Calculated properties

DFT (r2SCAN) run on Mo₃B₂ (space group P4/mbm, No. 127) finished: highest mode slope = 3.7 cm-1/GPa, highest mode Gruneisen parameter = 1.85, least Gruneisen parameter of modes from 50 cm-1 = 1.5, bulk modulus = 314 GPa
DFT (r2SCAN) run on Mn₂GeS₄ (space group Pnma, No. 62) finished: highest mode slope = 5.7 cm-1/GPa, highest mode Gruneisen parameter = 0.80, least Gruneisen parameter of modes from 50 cm-1 = 0.1, bulk modulus = 59 GPa
DFT (r2SCAN) run on L12-ordered Fe₃Pt finished: highest mode slope = 3.1 cm-1/GPa, highest mode Gruneisen parameter = 2.11, least Gruneisen parameter of modes from 50 cm-1 = 2.11, bulk modulus = 190 GPa
DFT (r2SCAN) run on Ni2Ge (space group P63/mmc) finished: highest mode slope = 2.6 cm-1/GPa, highest mode Gruneisen parameter = 1.75, least Gruneisen parameter of modes from 50 cm-1 = -0.3, bulk modulus = 196 GPa
DFT (r2SCAN) run on L21 Co₂MnSb finished: highest mode slope = 2.8 cm-1/GPa, highest mode Gruneisen parameter = 2.14, least Gruneisen parameter of modes from 50 cm-1 = 2.05, bulk modulus = 181 GPa
DFT (r2SCAN) run on ordered inverse spinel Mg₂TiO₄ finished: highest mode slope = 4.1 cm-1/GPa, highest mode Gruneisen parameter = 0.90, least Gruneisen parameter of modes from 50 cm-1 = -0.03, bulk modulus = 160 GPa; vs measured: Mg2TiO4 (cubic inverse spinel, Fd-3m): bulk modulus = 152 GPa (ultrasonic measurements)
DFT (r2SCAN) run on Nb₂Se₃ (space group P2₁/m, No. 11) finished: highest mode slope = 3.4 cm-1/GPa, highest mode Gruneisen parameter = 0.75, least Gruneisen parameter of modes from 50 cm-1 = 0.33, bulk modulus = 68 GPa
DFT (r2SCAN) run on alpha-Ti₃AlC₂ finished: highest mode slope = 3.6 cm-1/GPa, highest mode Gruneisen parameter = 0.91, least Gruneisen parameter of modes from 50 cm-1 = 0.91, bulk modulus = 168 GPa; vs measured: bulk modulus = 156 GPa (MAX phase)
DFT (r2SCAN) run on Ca6GaN5 (space group P63/mcm) finished: highest mode slope = 8.3 cm-1/GPa, highest mode Gruneisen parameter = 0.91, least Gruneisen parameter of modes from 50 cm-1 = 0.2, bulk modulus = 79 GPa
DFT (r2SCAN) run on ordered Mg₀.₂₅Zn₀.₇₅S (space group Pm, No. 6) finished: highest mode slope = 7.6 cm-1/GPa, highest mode Gruneisen parameter = 1.50, least Gruneisen parameter of modes from 50 cm-1 = -1.2, bulk modulus = 73 GPa
DFT (r2SCAN) run on Ag2SiO3 (space group P212121) finished: highest mode slope = 4.3 cm-1/GPa, highest mode Gruneisen parameter = 0.42, least Gruneisen parameter of modes from 50 cm-1 = -0.8, bulk modulus = 97 GPa
r2SCAN+rVV10 run on Ba₂ZnAsN (space group P2₁/m, No. 11) finished: highest mode slope = 6.5 cm-1/GPa, highest mode Gruneisen parameter = 0.57, least Gruneisen parameter of modes from 50 cm-1 = -0.3, bulk modulus = 48 GPa